Simulation summary

| Compound | Symmetry | System | Theory | Result | experimental value |
|---|---|---|---|---|---|
| CuMgPtSc | F-43m | - | PET-OMAD-S (machine-learned potential) | lowest ω_opt(Γ) (< 0 if imaginary) 90.45 cm-1; mean coefficient of linear thermal expansion at T = 300 K 15.51 ppm/K; Grüneisen γ(300 K) 2.087; heat capacity Cp at 300 K 96.40 J/(mol K); absolute entropy at 298.15 K 143.72 J/(mol K) | - |
| PdSiV6 | Pm-3 | - | r²SCAN | lowest ω_opt(Γ) (< 0 if imaginary) 97.54 cm-1; mean coefficient of linear thermal expansion at T = 300 K 7.621 ppm/K; Grüneisen γ(300 K) 1.620; heat capacity Cp at 300 K 191.68 J/(mol K); absolute entropy at 298.15 K 220.16 J/(mol K) | - |
| WC-type MoN | P-6m2 | - | PET-OMAD-S (machine-learned potential) | lowest ω_opt(Γ) (< 0 if imaginary) 479.4 cm-1; mean coefficient of linear thermal expansion at T = 300 K 6.784 ppm/K; CTE perpendicular to c at 300 K 9.934 ppm/K; αc at 300 K 0.485 ppm/K; Grüneisen γ(300 K) 1.966; heat capacity Cp at 300 K 40.36 J/(mol K) | - |
| GeO8Si2Sn | Immm | - | PET-OMAD-S (machine-learned potential) | lowest ω_opt(Γ) (< 0 if imaginary) 129.1 cm-1; mean coefficient of linear thermal expansion at T = 300 K 5.037 ppm/K; Grüneisen γ(300 K) 1.225; heat capacity Cp at 300 K 199.6 J/(mol K); absolute entropy at 298.15 K 152.9 J/(mol K) | - |
| Ga2GeMgN4 | I-42m | - | r²SCAN | lowest ω_opt(Γ) (< 0 if imaginary) 210.9 cm-1; mean coefficient of linear thermal expansion at T = 300 K 3.802 ppm/K; Grüneisen γ(300 K) 0.806; heat capacity Cp at 300 K 138.24 J/(mol K); absolute entropy at 298.15 K 120.32 J/(mol K) | - |
| AsAuCaSr | F-43m | - | PET-OMAD-S (machine-learned potential) | lowest ω_opt(Γ) (< 0 if imaginary) 65.82 cm-1; mean coefficient of linear thermal expansion at T = 300 K 19.84 ppm/K; Grüneisen γ(300 K) 1.797; heat capacity Cp at 300 K 100.44 J/(mol K); absolute entropy at 298.15 K 182.24 J/(mol K) | - |
| ordered CGe0.5Si3.5 | Imm2 | - | PET-OMAD-S (machine-learned potential) | lowest ω_opt(Γ) (< 0 if imaginary) 98.50 cm-1; mean coefficient of linear thermal expansion at T = 300 K 2.008 ppm/K; Grüneisen γ(300 K) 0.356; heat capacity Cp at 300 K 94.25 J/(mol K); absolute entropy at 298.15 K 91.70 J/(mol K) | - |
| ordered Mg0.25Cd0.75O | P-43m | - | r²SCAN | lowest ω_opt(Γ) (< 0 if imaginary) 80.32 cm-1; mean coefficient of linear thermal expansion at T = 300 K 2.125 ppm/K; Grüneisen γ(300 K) 0.320; heat capacity Cp at 300 K 40.88 J/(mol K); absolute entropy at 298.15 K 50.68 J/(mol K) | - |
| chalcopyrite CuGaSe2 | I-42d | at 1 GPa | PET-OMAD-S (machine-learned potential) | lowest ω_opt(Γ) (< 0 if imaginary) 57.87 cm-1; mean coefficient of linear thermal expansion at T = 300 K 7.300 ppm/K; Grüneisen γ(300 K) 0.851; heat capacity Cp at 300 K 94.88 J/(mol K); absolute entropy at 298.15 K 146.40 J/(mol K) | CuGaSe2 (chalcopyrite, I-42d) at ambient pressure: linear thermal expansion coefficient = 13 10⁻⁶/K (along a) |
| Hf3O8Sn | P-43m | - | PBEsol | lowest ω_opt(Γ) (< 0 if imaginary) 115.2 cm-1; mean coefficient of linear thermal expansion at T = 300 K 7.266 ppm/K; Grüneisen γ(300 K) 1.802; heat capacity Cp at 300 K 229.8 J/(mol K); absolute entropy at 298.15 K 233.3 J/(mol K) | Hf3O8Sn (alloy, Pbcn): linear thermal expansion coefficient = 4 10⁻⁶/K (303 to 1073 K, approximate mean over 30 to 800 degC) |
| NbW3 | Immm | - | PBEsol | lowest ω_opt(Γ) (< 0 if imaginary) 153.3 cm-1; mean coefficient of linear thermal expansion at T = 300 K 4.527 ppm/K; Grüneisen γ(300 K) 1.596; heat capacity Cp at 300 K 95.56 J/(mol K); absolute entropy at 298.15 K 125.84 J/(mol K) | - |
| scheelite-type RbTcO4 | I41/a | - | PBEsol | lowest ω_opt(Γ) (< 0 if imaginary) 51.85 cm-1; mean coefficient of linear thermal expansion at T = 300 K 43.51 ppm/K; Grüneisen γ(300 K) 1.519; heat capacity Cp at 300 K 122.64 J/(mol K); absolute entropy at 298.15 K 178.08 J/(mol K) | - |
| AlInN4Sc2 | P2/m | - | PET-OMAD-S (machine-learned potential) | lowest ω_opt(Γ) (< 0 if imaginary) 153.1 cm-1; mean coefficient of linear thermal expansion at T = 300 K 9.919 ppm/K; Grüneisen γ(300 K) 2.063; heat capacity Cp at 300 K 157.68 J/(mol K); absolute entropy at 298.15 K 141.12 J/(mol K) | - |
| pyrite-type NiS2 | Pa-3 | - | PBEsol | lowest ω_opt(Γ) (< 0 if imaginary) 131.6 cm-1; mean coefficient of linear thermal expansion at T = 300 K 10.28 ppm/K; Grüneisen γ(300 K) 1.428; heat capacity Cp at 300 K 69.27 J/(mol K); absolute entropy at 298.15 K 77.61 J/(mol K) | heat capacity = 70.6 J/(mol K) (298 K), standard entropy = 72 J/(mol K) (298 K) |
| RuV2 | I4/mmm | - | r²SCAN | lowest ω_opt(Γ) (< 0 if imaginary) 197.4 cm-1; mean coefficient of linear thermal expansion at T = 300 K 6.325 ppm/K; CTE perpendicular to c at 300 K 6.525 ppm/K; αc at 300 K 5.925 ppm/K; Grüneisen γ(300 K) 1.671; heat capacity Cp at 300 K 69.45 J/(mol K) | - |
| Hf2N2O | I4/mmm | - | PET-OMAD-S (machine-learned potential) | lowest ω_opt(Γ) (< 0 if imaginary) 165.7 cm-1; mean coefficient of linear thermal expansion at T = 300 K 0.585 ppm/K; Grüneisen γ(300 K) 0.157; heat capacity Cp at 300 K 94.50 J/(mol K); absolute entropy at 298.15 K 107.75 J/(mol K) | - |
| CaCdO2 | R-3m | - | PBEsol | lowest ω_opt(Γ) (< 0 if imaginary) 129.6 cm-1; mean coefficient of linear thermal expansion at T = 300 K 11.94 ppm/K; CTE perpendicular to c at 300 K 10.90 ppm/K; αc at 300 K 14.02 ppm/K; Grüneisen γ(300 K) 1.690; heat capacity Cp at 300 K 87.96 J/(mol K) | - |
| Pt2RhRu | P4/mmm | - | PBEsol | lowest ω_opt(Γ) (< 0 if imaginary) 131.3 cm-1; mean coefficient of linear thermal expansion at T = 300 K 7.826 ppm/K; Grüneisen γ(300 K) 2.476; heat capacity Cp at 300 K 101.00 J/(mol K); absolute entropy at 298.15 K 140.60 J/(mol K) | - |
| Cd3MgSe2Te2 | Cmm2 | - | PBEsol | lowest ω_opt(Γ) (< 0 if imaginary) 36.12 cm-1; mean coefficient of linear thermal expansion at T = 300 K 3.358 ppm/K; Grüneisen γ(300 K) 0.348; heat capacity Cp at 300 K 192.08 J/(mol K); absolute entropy at 298.15 K 347.28 J/(mol K) | - |
| ordered Ge0.2Si0.8 | C2/m | - | r²SCAN | lowest ω_opt(Γ) (< 0 if imaginary) 97.02 cm-1; mean coefficient of linear thermal expansion at T = 300 K 3.027 ppm/K; Grüneisen γ(300 K) 0.511; heat capacity Cp at 300 K 20.41 J/(mol K); absolute entropy at 298.15 K 21.18 J/(mol K) | - |
| BeCdSn2As4 | I-4 | - | PBEsol | lowest ω_opt(Γ) (< 0 if imaginary) 57.00 cm-1; mean coefficient of linear thermal expansion at T = 300 K 5.142 ppm/K; Grüneisen γ(300 K) 0.609; heat capacity Cp at 300 K 183.76 J/(mol K); absolute entropy at 298.15 K 277.92 J/(mol K) | - |
| N2OTi2 | I4/mmm | - | PET-OMAD-S (machine-learned potential) | lowest ω_opt(Γ) (< 0 if imaginary) 192.7 cm-1; mean coefficient of linear thermal expansion at T = 300 K 1.053 ppm/K; Grüneisen γ(300 K) 0.256; heat capacity Cp at 300 K 89.15 J/(mol K); absolute entropy at 298.15 K 81.25 J/(mol K) | - |
| delta-AuSn | P63/mmc | - | PBEsol | lowest ω_opt(Γ) (< 0 if imaginary) 53.64 cm-1; mean coefficient of linear thermal expansion at T = 300 K 14.04 ppm/K; CTE perpendicular to c at 300 K 16.49 ppm/K; αc at 300 K 9.141 ppm/K; Grüneisen γ(300 K) 2.077; heat capacity Cp at 300 K 50.72 J/(mol K) | heat capacity = 49.41 J/(mol K) (298 K) |
| alpha-VIr | Cmmm | - | PBEsol | lowest ω_opt(Γ) (< 0 if imaginary) 121.9 cm-1; mean coefficient of linear thermal expansion at T = 300 K 6.809 ppm/K; Grüneisen γ(300 K) 2.111; heat capacity Cp at 300 K 47.72 J/(mol K); absolute entropy at 298.15 K 60.62 J/(mol K) | - |
| Al3As5GaIn | Imm2 | - | r²SCAN | lowest ω_opt(Γ) (< 0 if imaginary) 48.28 cm-1; mean coefficient of linear thermal expansion at T = 300 K 4.455 ppm/K; Grüneisen γ(300 K) 0.610; heat capacity Cp at 300 K 226.3 J/(mol K); absolute entropy at 298.15 K 307.0 J/(mol K) | - |
| CrB-type BV | Cmcm | - | r²SCAN | lowest ω_opt(Γ) (< 0 if imaginary) 284.8 cm-1; mean coefficient of linear thermal expansion at T = 300 K 4.961 ppm/K; Grüneisen γ(300 K) 1.393; heat capacity Cp at 300 K 33.32 J/(mol K); absolute entropy at 298.15 K 23.46 J/(mol K) | heat capacity = 36.02 J/(mol K) (298 K), standard entropy = 29.29 J/(mol K) (298 K) |
| InN3Sc2 | P2/m | - | PBEsol | lowest ω_opt(Γ) (< 0 if imaginary) 119.3 cm-1; mean coefficient of linear thermal expansion at T = 300 K 8.929 ppm/K; Grüneisen γ(300 K) 1.907; heat capacity Cp at 300 K 120.90 J/(mol K); absolute entropy at 298.15 K 114.06 J/(mol K) | - |
| C3Ta2Ti | I4/mmm | - | PBEsol | lowest ω_opt(Γ) (< 0 if imaginary) 141.3 cm-1; mean coefficient of linear thermal expansion at T = 300 K 5.183 ppm/K; Grüneisen γ(300 K) 1.760; heat capacity Cp at 300 K 109.50 J/(mol K); absolute entropy at 298.15 K 109.38 J/(mol K) | - |
| P4Pb3 | P-43m | - | PBEsol | lowest ω_opt(Γ) (< 0 if imaginary) 50.00 cm-1; mean coefficient of linear thermal expansion at T = 300 K -33.08 ppm/K; Grüneisen γ(300 K) -1.373; heat capacity Cp at 300 K 171.64 J/(mol K); absolute entropy at 298.15 K 283.85 J/(mol K) | - |
| CMg2Sc6 | Fm-3m | - | r²SCAN | lowest ω_opt(Γ) (< 0 if imaginary) 55.45 cm-1; mean coefficient of linear thermal expansion at T = 300 K 9.120 ppm/K; Grüneisen γ(300 K) 0.984; heat capacity Cp at 300 K 210.24 J/(mol K); absolute entropy at 298.15 K 252.09 J/(mol K) | - |
| Y2C electride | R-3m | - | r²SCAN | lowest ω_opt(Γ) (< 0 if imaginary) 129.0 cm-1; mean coefficient of linear thermal expansion at T = 300 K 6.894 ppm/K; Grüneisen γ(300 K) 0.831; heat capacity Cp at 300 K 68.22 J/(mol K); absolute entropy at 298.15 K 84.60 J/(mol K) | - |
| delafossite AgAlO2 | R-3m | at 3 GPa | PBEsol | lowest ω_opt(Γ) (< 0 if imaginary) 98.13 cm-1; mean coefficient of linear thermal expansion at T = 300 K 6.478 ppm/K; CTE perpendicular to c at 300 K 8.324 ppm/K; Grüneisen γ(300 K) 1.255; heat capacity Cp at 300 K 73.24 J/(mol K); absolute entropy at 298.15 K 69.32 J/(mol K) | - |